[LAK] tetragonal Ti₃TaIn₂ (space group P4/mmm), at 10 gigapascals: volume = 18.0 Å³ per atom
[PET-OMAD-S (machine-learned potential)] Ba2CaWO6 (space group I4/m): volume = 14.6 Å³ per atom [experiment: volume 14.76 Å³/atom (diffraction)]
[r2SCAN+rVV10] Cs5GaBr6 (space group C2/m): hole eff. mass (3° from [101̄]) = 4.2 m_e, hole eff. mass (3° from [101]) = 11 m_e, hole effective mass along the b axis = 44 m_e
[HSE] Mn2Ti2O7 (space group C2/m): maximum absolute local magnetic moment on Mn (atomic-sphere integration) = 3.42 μ_B
[r2SCAN shifted to the HSE06 gap] orthorhombic BaGeN₂ (space group Cmce): long-wavelength index of refraction = 2.25, electronic part of the relative permittivity (εel) = 5.07, index of refraction n for 589 nm light = 2.33, Δn (long-wavelength limit) = 0.019, optical birefringence at 589 nm = 0.022, Abbe number = 21
[r2SCAN+rVV10] AtI (space group Cmcm): occupation n_6p per At atom = 4.9, occupied At 6p band centre relative to the VBM = -1.75 eV, occupation n_5p per I atom = 5.1, occupied I 5p band centre relative to the VBM = -2.24 eV
[GGA-PBEsol] scheelite-type YVO₄: volume = 11.6 Å³ per atom [experiment: YVO4 (I41/amd): volume 13.28 Å³/atom (diffraction)]
[r²SCAN] hexagonal LaIr₃B₂ (space group P6/mmm), (101̄1) facet, B-terminated, with LaIr₂ beneath: E_vac − EF = 3.29 eV